Calculated properties

r²SCAN predicts that CaLaCo4B4 (P4/mmm) has a λ at the reflectance dip of 410 nm and a reflectance at the dip of 36 %. GGA-PBEsol gives In2AgCuS4 (I-4) (remark: doubtful: the gap is so narrow that the bands may be crossed or inverted) a theoretical energy band gap of 0.05 eV. r2SCAN+U gives CrInBi2O6 (P2_1/c) a volume of 12.7 A^3/atom. r2SCAN+rVV10 predicts that a neutral missing tellurium atom (V_Te) in InTeO3Cl (P2_1/c) (Te-rich) has a defect formation energy of 6.63 eV. r2SCAN+rVV10 shifted to the HSE06 gap predicts that HgRb4P2S8 (P-1) has a refractive index at 589 nm in a direction 14° from the b axis of 2.05, a refractive index at 589 nm in a direction 31° from the a axis of 2.08 and a refractive index at 589 nm at 26° to the c axis of 2.27. r²SCAN predicts that Mo4YNa5O16 (I4_1/a) has a ΔHf of -2.42 eV per atom. r2SCAN+rVV10 with HSE06 band edges predicts that SiO2 (001) [P4_12_12] covered by YPt2 (100) [Fd-3m] (remark: this method failed a lab check: a barrier's change between two metals on one substrate) has an n-type barrier height of 2.31 eV and a p-type barrier height of 5.24 eV. r2SCAN with HSE06 band edges gives a missing boron atom (V_B) in w-BN (P6_3mc) a free-to-bound emission linewidth at 300 K (electron capture in charge state -2) of 0.63 eV. r2SCAN shifted to the HSE06 gap gives LiHfON (P4/mmm) a theoretical excess of the optical onset over the energy gap of 0.00 eV, a photon energy hν at the 10 per micron onset of direct absorption of 0.94 eV, a coefficient of direct absorption for 589 nm light of 12 per μm and an ideal PCE at 0.5 μm absorber thickness (direct transitions only) of 24.9 %. r²SCAN predicts that In2IrRh (P4/mmm) has an unscreened Drude plasma energy of 4.98 eV, a smallest principal value of unscreened ħω_p of 4.70 eV, a ħω of the lowest plasmon of 12.82 eV, a solar absorptance of an opaque sample of 46 %, a T_vis of a 10 nm film of 31 % and a hyperbolic bandwidth of 0.00 eV. r2SCAN with HSE06 band edges gives c-BN (001) contacted by ZrMo2 (remark: this method failed its lab check) an n-type barrier height of 3.60 eV and a p-type barrier height of 2.19 eV. rev-vdW-DF2 gives 1T-HfS2 (under uniaxial strain of +1.2% in the [1-100] direction) (remark: without LO-TO splitting) a highest Γ-point phonon frequency of 325 1/cm. Experiment gives unstrained HfS2 (P-3m1) a highest zone-centre phonon of 338 cm⁻¹ (Raman at room temperature). G0W0+BSE gives CsGeSbBr6 (P312) a binding energy E_bind of the lowest momentum-direct exciton of 1.030 eV, an E_opt (first bright exciton) of 3.648 eV and a n at 589 nm including e–h interaction of 2.127. r²SCAN predicts that Hf6CO (C2/m) (remark: metallic, and in good metals electrons carry most of the heat) has a Pugh's ductility index (B/G) of 2.68, a longitudinal wave speed cL of 4.20 km s⁻¹, a shear-wave speed cs of 2.09 km s⁻¹, an average speed of sound of 2.35 km s⁻¹, a θD of 268 K and a theoretical minimum κL of 0.69 W/mK. r2SCAN+rVV10 and r2SCAN gives La4Te3S4 (C2/m) a strongest infrared line wavenumber of 234 1/cm, a maximum IR mode intensity of 1682 km/mol, a total infrared intensity of 4517 km/mol and a highest polar LO phonon frequency of 301 1/cm. r²SCAN gives Fe17Ni12 (I-43m) a closest Ni–Ni contact distance of 2.31 Å, a dNN(Fe–Ni) of 2.34 Å and a closest Fe–Fe contact distance of 2.49 Å.